Calculated properties

Crystal	Space group	Case	experimental value	Method	Result
B2 RuAl	Pm-3m	-	-	PBEsol	mean coefficient of linear thermal expansion at T = 300 K 7.884 ppm/°C; Grüneisen coefficient at a temperature of 300 K 1.828; heat capacity at constant pressure (300 K) 45.84 J/(mol K); absolute entropy at 298.15 K 50.88 J/(mol K)
Hf2PdGe2	I4/mmm	element: Ge	-	PBEsol, harmonic	PBEsol first phonon gap edge ratio (upper/lower, 1 if gapless) 1; PBEsol zero-point energy 23.9 meV per atom; vibrational entropy at 298 K (PBEsol) 206.5 J/(mol K); normalized first moment of the Ge partial phonon DOS (PBEsol) 191 cm^-1; mean force constant of Ge (PBEsol) 177 N/m; single-axis r.m.s. vibration amplitude of germanium at 0 K calculated with the PBEsol functional 0.0382 Å
HfZr5	P-62m	-	-	PBEsol, quasi-harmonic to first order, at constant pressure, with the electrons' part, if any	molar heat capacity Cp at 300 K using the PBEsol functional 150.0 J/(mol K)
Sc4SN3	Pm-3m	-	-	PBE	mean coefficient of linear thermal expansion at T = 300 K 14.64 ppm/°C; Grüneisen coefficient at a temperature of 300 K 2.717; heat capacity at constant pressure (300 K) 171.20 J/(mol K); absolute entropy at 298.15 K 165.68 J/(mol K)
RbCdSb	P63/mmc	element: Rb	-	PBEsol, harmonic	PBEsol first phonon gap edge ratio (upper/lower, 1 if gapless) 1.09; PBEsol zero-point energy 15.4 meV per atom; vibrational entropy at 298 K (PBEsol) 155.1 J/(mol K); normalized first moment of the Rb partial phonon DOS (PBEsol) 62 cm^-1; mean force constant of Rb (PBEsol) 21 N/m; single-axis r.m.s. vibration amplitude of rubidium at 0 K calculated with the PBEsol functional 0.0582 Å
luzonite AlGa3As4	-	-	-	PBEsol	mean coefficient of linear thermal expansion at T = 300 K 5.488 ppm/°C; Grüneisen coefficient at a temperature of 300 K 0.690; heat capacity at constant pressure (300 K) 184.24 J/(mol K); absolute entropy at 298.15 K 253.68 J/(mol K)
Ga4P3As	P-4m2	-	-	PET-OMAD-S (machine-learned potential)	lowest zone-center optical phonon frequency (negative if imaginary) 71.57 cm^-1; mean coefficient of linear thermal expansion at T = 300 K 5.383 ppm/°C; Grüneisen coefficient at a temperature of 300 K 0.673; heat capacity at constant pressure (300 K) 179.12 J/(mol K); absolute entropy at 298.15 K 229.12 J/(mol K)
hexagonal NbB2	-	-	linear thermal expansion coefficient = 8 10⁻⁶/K (300 to 1300 K), heat capacity = 48 J/(mol K) (hexagonal), standard entropy = 37.7 J/(mol K) (298 K)	PET-OMAD-S (machine-learned potential)	mean coefficient of linear thermal expansion at T = 300 K 7.692 ppm/°C; Grüneisen coefficient at a temperature of 300 K 1.907; heat capacity at constant pressure (300 K) 50.61 J/(mol K); absolute entropy at 298.15 K 40.86 J/(mol K)
Mg4SnGe	P4/mmm	-	-	PBEsol	mean coefficient of linear thermal expansion at T = 300 K 16.09 ppm/°C; Grüneisen coefficient at a temperature of 300 K 1.417; heat capacity at constant pressure (300 K) 143.04 J/(mol K); absolute entropy at 298.15 K 193.80 J/(mol K)
CsCl-type LiAg	-	-	-	PBEsol	mean coefficient of linear thermal expansion at T = 300 K 31.97 ppm/°C; Grüneisen coefficient at a temperature of 300 K 1.940; heat capacity at constant pressure (300 K) 47.40 J/(mol K); absolute entropy at 298.15 K 67.46 J/(mol K)
AlB2-type HfB2	-	-	standard entropy = 10.2 cal/(mol K) (298 K)	PBEsol	absolute entropy at 298.15 K 41.76 J/(mol K)
defect chalcopyrite HgGa2S4	-	-	-	PET-OMAD-S (machine-learned potential)	mean coefficient of linear thermal expansion at T = 300 K 7.411 ppm/°C; Grüneisen coefficient at a temperature of 300 K 0.511; heat capacity at constant pressure (300 K) 158.76 J/(mol K); absolute entropy at 298.15 K 227.57 J/(mol K)
D022 NbAl3	I4/mmm	-	-	PBEsol	absolute entropy at 298.15 K 88.84 J/(mol K)
NiAs-type TiAs	P63/mmc	-	-	PBEsol	absolute entropy at 298.15 K 57.90 J/(mol K)
Mg2Ir5B2As	P4/mbm	-	-	PBEsol, quasi-harmonic to first order, at constant pressure, with the electrons' part, if any	molar heat capacity Cp at 300 K using the PBEsol functional 223 J/(mol K)
NaLaO2	R-3m	-	-	a learned potential, harmonic, at constant volume, on a structure that the potential relaxed and DFT didn't	constant-volume heat capacity CV at 298 K (MLIP, harmonic approximation) 88.0 J/(mol K)
LiCuAl	P-62m	-	-	PBEsol, quasi-harmonic to first order, at constant pressure	molar heat capacity Cp at 300 K using the PBEsol functional 67.8 J/(mol K)
ScWO4	Cmmm	-	-	harmonic phonons (r2SCAN+U, with PBEsol+U's Born charges)	r2SCAN+U vibrational entropy S_vib at 298 K 108.0 J/(mol K); r2SCAN+U frequency of the lowest cell-doubling zone-boundary phonon (imaginary modes listed as negative) 55 cm^-1; ω_upper/ω_lower of the lowest-lying phonon gap (r2SCAN+U, 1 if none) 1; ω_max(Γ) (r2SCAN+U, no LO-TO splitting) 836 cm^-1; largest imaginary phonon frequency (r2SCAN+U, reported as negative, 0 if none) 0 cm^-1; lowest q = 0 optical phonon wavenumber at the r2SCAN+U level (negative for an unstable mode) 115 cm^-1
Li4BrCl3	Pm-3m	-	-	PET-OMAD-S (machine-learned potential)	mean coefficient of linear thermal expansion at T = 300 K 38.74 ppm/°C; Grüneisen coefficient at a temperature of 300 K 1.749; heat capacity at constant pressure (300 K) 197.04 J/(mol K); absolute entropy at 298.15 K 256.08 J/(mol K)
YCo2	P6/mmm	double counting: fixed, kelvin: 600	YCo2 (Fd-3m): band gap = 0 eV (a metal, no gap), Sommerfeld coefficient = 36.3 mJ/(mol K²)	PBEsol+DMFT at 600 K with a fixed double counting, paramagnetic	gap in the paramagnetic DMFT spectral function 0.0 eV; m*/m_DFT from DMFT 1.9; γ per formula unit (DMFT) 36.4 mJ/(mol K²); largest long-lived local moment along one axis in paramagnetic DMFT 0.5 μB; largest DMFT instantaneous on-site magnetic moment (z component) 1.51 μB
BaZnPF	P4/nmm	element: Zn	-	PBEsol, harmonic	PBEsol first phonon gap edge ratio (upper/lower, 1 if gapless) 1.17; PBEsol zero-point energy 32.5 meV per atom; vibrational entropy at 298 K (PBEsol) 132.4 J/(mol K); vibrational heat capacity at 298 K from PBEsol harmonic phonon calculations 93.2 J/(mol K); normalized first moment of the Zn partial phonon DOS (PBEsol) 132 cm^-1; single-axis r.m.s. vibration amplitude of zinc at 298 K calculated with the PBEsol functional 0.101 Å
AlB2-type YB2	-	P = 12 GPa	-	PBEsol	absolute entropy at 298.15 K 42.54 J/(mol K)
rock-salt NaF	Fm-3m	-	linear thermal expansion coefficient = 36 10⁻⁶/K (293 K), Grüneisen parameter = 1.51 (NaCl structure, from thermal data), heat capacity = 46.8 J/(mol K) (298 K), standard entropy = 51.46 J/(mol K) (298.15 K)	PBE	mean coefficient of linear thermal expansion at T = 300 K 33.73 ppm/°C; Grüneisen coefficient at a temperature of 300 K 1.588; heat capacity at constant pressure (300 K) 47.70 J/(mol K); absolute entropy at 298.15 K 52.96 J/(mol K)
stannite Cu2ZnGeS4	I-42m	-	-	self-consistent phonons (a learned potential corrected by r2SCAN, on DFT's structure as the potential relaxed it when warm)	minimum T with no imaginary phonon modes (SCPH + r²SCAN-corrected MLIP) 0.0 K; SCPH static frequency of the lowest cell-doubling phonon at 300 K with an r2SCAN-corrected MLIP 60 cm^-1; static frequency of the lowest Γ-point optical phonon at 300 K from SCPH with an r2SCAN-corrected potential 79 cm^-1; static frequency of the softest zone-centre optic mode, when that mode is polar, from SCPH at 300 K using an r²SCAN-corrected interatomic potential 79 cm^-1; minimum static SCPH frequency in the supercell at 300 K with a machine-learned potential corrected to r2SCAN 45 cm^-1; lattice vibrational entropy at T = 300 K (SCPH, ML force field corrected to r2SCAN) 239.2 J/(mol K)